trigonal Al9Nb2Ti in P-3m1
functional: PET-OMAD-S (machine-learned potential)
coefficient of linear expansion at room temperature averaged over the three principal axes: 15.71 ×10⁻⁶ K⁻¹
Grüneisen coefficient at a temperature of 300 K: 2.150
heat capacity at constant pressure (300 K): 277.1 J/(mol K)
entropy S at T = 298.15 K: 312.5 J/(mol K)

monoclinic AlB3P4 in Cm
functional: DFT-PBEsol
coefficient of linear expansion at room temperature averaged over the three principal axes: 2.502 ×10⁻⁶ K⁻¹
Grüneisen coefficient at a temperature of 300 K: 0.482
heat capacity at constant pressure (300 K): 135.92 J/(mol K)
entropy S at T = 298.15 K: 110.72 J/(mol K)

cubic In3AlN4 in P-43m
functional: DFT-PBEsol
coefficient of linear expansion at room temperature averaged over the three principal axes: 3.763 ×10⁻⁶ K⁻¹
Grüneisen coefficient at a temperature of 300 K: 0.772
heat capacity at constant pressure (300 K): 149.44 J/(mol K)
entropy S at T = 298.15 K: 157.04 J/(mol K)

antifluorite Mg2Ge in Fm-3m
functional: DFT-r2SCAN
coefficient of linear expansion at room temperature averaged over the three principal axes: 14.30 ×10⁻⁶ K⁻¹
Grüneisen coefficient at a temperature of 300 K: 1.359
heat capacity at constant pressure (300 K): 70.20 J/(mol K)
entropy S at T = 298.15 K: 86.16 J/(mol K)
measured: linear thermal expansion coefficient = 15 10⁻⁶/K (300 K, quoted from Chung et al.), Grüneisen parameter = 1.38 (high-temperature value, thermal expansion), heat capacity = 16.62 cal/(mol K) (298 K), standard entropy = 86.7 J/(mol K) (298 K)

cubic MoNb in Pm-3m
functional: PET-OMAD-S (machine-learned potential)
coefficient of linear expansion at room temperature averaged over the three principal axes: 6.527 ×10⁻⁶ K⁻¹
Grüneisen coefficient at a temperature of 300 K: 1.653
heat capacity at constant pressure (300 K): 47.24 J/(mol K)
entropy S at T = 298.15 K: 61.10 J/(mol K)

orthorhombic Hf3SiO8 in Immm
functional: DFT-PBEsol
coefficient of linear expansion at room temperature averaged over the three principal axes: 4.264 ×10⁻⁶ K⁻¹
Grüneisen coefficient at a temperature of 300 K: 1.075
heat capacity at constant pressure (300 K): 221.3 J/(mol K)
entropy S at T = 298.15 K: 214.8 J/(mol K)

cubic TlLi in Pm-3m
functional: DFT-PBEsol
coefficient of linear expansion at room temperature averaged over the three principal axes: 34.75 ×10⁻⁶ K⁻¹
Grüneisen coefficient at a temperature of 300 K: 1.740
heat capacity at constant pressure (300 K): 49.62 J/(mol K)
entropy S at T = 298.15 K: 82.68 J/(mol K)

A15 IrNb3
functional: PET-OMAD-S (machine-learned potential)
coefficient of linear expansion at room temperature averaged over the three principal axes: 6.389 ×10⁻⁶ K⁻¹
Grüneisen coefficient at a temperature of 300 K: 1.661
heat capacity at constant pressure (300 K): 96.56 J/(mol K)
entropy S at T = 298.15 K: 142.84 J/(mol K)

tetragonal InCuSe2 in P-4m2
functional: DFT-r2SCAN
coefficient of linear expansion at room temperature averaged over the three principal axes: 8.372 ×10⁻⁶ K⁻¹
Grüneisen coefficient at a temperature of 300 K: 0.963
heat capacity at constant pressure (300 K): 96.36 J/(mol K)
entropy S at T = 298.15 K: 158.76 J/(mol K)
measured: InCuSe2 (I-42d): standard entropy = 158.2 J/(mol K) (298.15 K, adiabatic calorimetry); InCuSe2 (chalcopyrite, I-42d): linear thermal expansion coefficient = 6.6 10⁻⁶/K (300 K)

rock salt YSb
functional: DFT-PBEsol
coefficient of linear expansion at room temperature averaged over the three principal axes: 10.63 ×10⁻⁶ K⁻¹
Grüneisen coefficient at a temperature of 300 K: 1.497
heat capacity at constant pressure (300 K): 49.16 J/(mol K)
entropy S at T = 298.15 K: 77.66 J/(mol K)

tetragonal CuBS2 in I-42d
functional: PET-OMAD-S (machine-learned potential)
coefficient of linear expansion at room temperature averaged over the three principal axes: 7.031 ×10⁻⁶ K⁻¹
Grüneisen coefficient at a temperature of 300 K: 1.092
heat capacity at constant pressure (300 K): 78.44 J/(mol K)
entropy S at T = 298.15 K: 81.60 J/(mol K)

B2 PdCu in Pm-3m
functional: DFT-r2SCAN
coefficient of linear expansion at room temperature averaged over the three principal axes: 12.97 ×10⁻⁶ K⁻¹
Grüneisen coefficient at a temperature of 300 K: 2.242
heat capacity at constant pressure (300 K): 49.50 J/(mol K)
entropy S at T = 298.15 K: 70.82 J/(mol K)

Ba2GaTaO6 in Fm-3m
functional: DFT-r2SCAN
coefficient of linear expansion at room temperature averaged over the three principal axes: 8.599 ×10⁻⁶ K⁻¹
Grüneisen coefficient at a temperature of 300 K: 1.742
heat capacity at constant pressure (300 K): 205.4 J/(mol K)
entropy S at T = 298.15 K: 221.0 J/(mol K)

rhombohedral Ca2BaSi6 in R-3
functional: DFT-PBEsol
coefficient of linear expansion at room temperature averaged over the three principal axes: 10.61 ×10⁻⁶ K⁻¹
Grüneisen coefficient at a temperature of 300 K: 1.119
heat capacity at constant pressure (300 K): 204.75 J/(mol K)
entropy S at T = 298.15 K: 257.04 J/(mol K)

orthorhombic CrMgO4 in Cmcm
functional: DFT-PBEsol
coefficient of linear expansion at room temperature averaged over the three principal axes: 10.48 ×10⁻⁶ K⁻¹
Grüneisen coefficient at a temperature of 300 K: 0.803
heat capacity at constant pressure (300 K): 107.52 J/(mol K)
entropy S at T = 298.15 K: 104.88 J/(mol K)

rock salt CaTe
functional: DFT-r2SCAN
coefficient of linear expansion at room temperature averaged over the three principal axes: 14.93 ×10⁻⁶ K⁻¹
Grüneisen coefficient at a temperature of 300 K: 1.463
heat capacity at constant pressure (300 K): 49.20 J/(mol K)
entropy S at T = 298.15 K: 80.54 J/(mol K)
measured: standard entropy = 80.8 J/(mol K) (B1, 298.15 K)

cubic ZnKF3
functional: PET-OMAD-S (machine-learned potential)
coefficient of linear expansion at room temperature averaged over the three principal axes: 15.79 ×10⁻⁶ K⁻¹
Grüneisen coefficient at a temperature of 300 K: 1.296
heat capacity at constant pressure (300 K): 115.35 J/(mol K)
entropy S at T = 298.15 K: 151.90 J/(mol K)
measured: linear thermal expansion coefficient = 15 10⁻⁶/K (295 K, X-ray diffraction)

cubic AuMgSb in F-43m
functional: PET-OMAD-S (machine-learned potential)
coefficient of linear expansion at room temperature averaged over the three principal axes: 18.58 ×10⁻⁶ K⁻¹
Grüneisen coefficient at a temperature of 300 K: 2.206
heat capacity at constant pressure (300 K): 74.58 J/(mol K)
entropy S at T = 298.15 K: 120.30 J/(mol K)

cubic SnCoSi in F-43m
functional: PET-OMAD-S (machine-learned potential)
coefficient of linear expansion at room temperature averaged over the three principal axes: 10.34 ×10⁻⁶ K⁻¹
Grüneisen coefficient at a temperature of 300 K: 1.777
heat capacity at constant pressure (300 K): 69.72 J/(mol K)
entropy S at T = 298.15 K: 87.63 J/(mol K)

B3 AlAs
functional: DFT-PBEsol
coefficient of linear expansion at room temperature averaged over the three principal axes: 3.811 ×10⁻⁶ K⁻¹
Grüneisen coefficient at a temperature of 300 K: 0.518
heat capacity at constant pressure (300 K): 44.22 J/(mol K)
entropy S at T = 298.15 K: 55.48 J/(mol K)
measured: linear thermal expansion coefficient = 5.2 10⁻⁶/K (300 K), Grüneisen parameter = 0.66 (high-temperature value, thermal expansion), heat capacity = 46 J/(mol K) (single crystal), standard entropy = 60.2 J/(mol K) (cubic, 298 K)

ScAlB4 in Pmmm
functional: DFT-r2SCAN
coefficient of linear expansion at room temperature averaged over the three principal axes: 7.638 ×10⁻⁶ K⁻¹
Grüneisen coefficient at a temperature of 300 K: 1.570
heat capacity at constant pressure (300 K): 96.48 J/(mol K)
entropy S at T = 298.15 K: 69.60 J/(mol K)

wurtzite GaN
functional: PET-OMAD-S (machine-learned potential)
coefficient of linear expansion at room temperature averaged over the three principal axes: 4.124 ×10⁻⁶ K⁻¹
Grüneisen coefficient at a temperature of 300 K: 0.861
heat capacity at constant pressure (300 K): 35.96 J/(mol K)
entropy S at T = 298.15 K: 33.86 J/(mol K)
measured: linear thermal expansion coefficient = 5.59 10⁻⁶/K (hexagonal, used for in-plane mismatch), heat capacity = 35.2 J/(mol K), standard entropy = 36.5 J/(mol K) (powder, 298 K, heat-capacity calorimetry)

cubic RuLu in Pm-3m
functional: DFT-PBEsol
coefficient of linear expansion at room temperature averaged over the three principal axes: 9.106 ×10⁻⁶ K⁻¹
Grüneisen coefficient at a temperature of 300 K: 1.661
heat capacity at constant pressure (300 K): 50.32 J/(mol K)
entropy S at T = 298.15 K: 79.98 J/(mol K)

scheelite-type SrMoO4 in I41/a
functional: DFT-r2SCAN
coefficient of linear expansion at room temperature averaged over the three principal axes: 12.04 ×10⁻⁶ K⁻¹
Grüneisen coefficient at a temperature of 300 K: 1.224
heat capacity at constant pressure (300 K): 115.80 J/(mol K)
entropy S at T = 298.15 K: 132.84 J/(mol K)
measured: linear thermal expansion coefficient = 11.5 10⁻⁶/K (powder, 298 to 1273 K, high-temperature X-ray diffraction), Grüneisen parameter = 1.034 (Hill average from single-crystal elastic constants, ultrasonic pulse), heat capacity = 116.2 J/(mol K) (300 K), standard entropy = 128.9 J/(mol K) (tetragonal, 298 K)

blue gold (In2Au)
functional: PET-OMAD-S (machine-learned potential)
coefficient of linear expansion at room temperature averaged over the three principal axes: 20.77 ×10⁻⁶ K⁻¹
Grüneisen coefficient at a temperature of 300 K: 2.417
heat capacity at constant pressure (300 K): 76.74 J/(mol K)
entropy S at T = 298.15 K: 142.95 J/(mol K)

rutile-type ZrO2 in P42/mnm
functional: DFT-r2SCAN
coefficient of linear expansion at room temperature averaged over the three principal axes: 3.026 ×10⁻⁶ K⁻¹
Grüneisen coefficient at a temperature of 300 K: 0.767
heat capacity at constant pressure (300 K): 57.93 J/(mol K)
entropy S at T = 298.15 K: 55.92 J/(mol K)
measured: ZrO2 (P21/c): heat capacity = 56.19 J/(mol K) (298.15 K, evaluated compilation); ZrO2 (monoclinic (baddeleyite), P21/c): linear thermal expansion coefficient = 8 10⁻⁶/K (293 to 1353 K); ZrO2 (α, P21/c): standard entropy = 12.03 cal/(mol K) (298 K)

Ba2ZrGeO6 in Fm-3m
functional: DFT-PBEsol
coefficient of linear expansion at room temperature averaged over the three principal axes: 8.425 ×10⁻⁶ K⁻¹
Grüneisen coefficient at a temperature of 300 K: 1.690
heat capacity at constant pressure (300 K): 205.7 J/(mol K)
entropy S at T = 298.15 K: 215.5 J/(mol K)

monoclinic GaAlN2 in Cm
functional: PET-OMAD-S (machine-learned potential)
coefficient of linear expansion at room temperature averaged over the three principal axes: 3.236 ×10⁻⁶ K⁻¹
Grüneisen coefficient at a temperature of 300 K: 0.724
heat capacity at constant pressure (300 K): 66.96 J/(mol K)
entropy S at T = 298.15 K: 55.28 J/(mol K)

rock salt KBr in Fm-3m
functional: DFT-PBEsol
coefficient of linear expansion at room temperature averaged over the three principal axes: 39.68 ×10⁻⁶ K⁻¹
Grüneisen coefficient at a temperature of 300 K: 1.598
heat capacity at constant pressure (300 K): 51.86 J/(mol K)
entropy S at T = 298.15 K: 96.30 J/(mol K)
measured: linear thermal expansion coefficient = 38.7 10⁻⁶/K (NaCl structure, 290 K, optical interference), Grüneisen parameter = 1.47 (high-temperature harmonic limit, corrected to fixed volume, thermal expansion and bulk modulus), heat capacity = 52.3 J/(mol K) (298 K), standard entropy = 95.94 J/(mol K) (single crystal, 298.15 K, adiabatic calorimetry)

cubic Pt4Mg3YSb4 in P-43m
functional: DFT-r2SCAN
coefficient of linear expansion at room temperature averaged over the three principal axes: 11.35 ×10⁻⁶ K⁻¹
Grüneisen coefficient at a temperature of 300 K: 1.931
heat capacity at constant pressure (300 K): 294.4 J/(mol K)
entropy S at T = 298.15 K: 450.5 J/(mol K)

B2 AgSc in Pm-3m
functional: PET-OMAD-S (machine-learned potential)
coefficient of linear expansion at room temperature averaged over the three principal axes: 15.12 ×10⁻⁶ K⁻¹
Grüneisen coefficient at a temperature of 300 K: 1.878
heat capacity at constant pressure (300 K): 49.26 J/(mol K)
entropy S at T = 298.15 K: 81.38 J/(mol K)

tetragonal HgCaF4 in P4/mmm
functional: DFT-PBEsol
coefficient of linear expansion at room temperature averaged over the three principal axes: 20.49 ×10⁻⁶ K⁻¹
Grüneisen coefficient at a temperature of 300 K: 2.113
heat capacity at constant pressure (300 K): 140.88 J/(mol K)
entropy S at T = 298.15 K: 172.02 J/(mol K)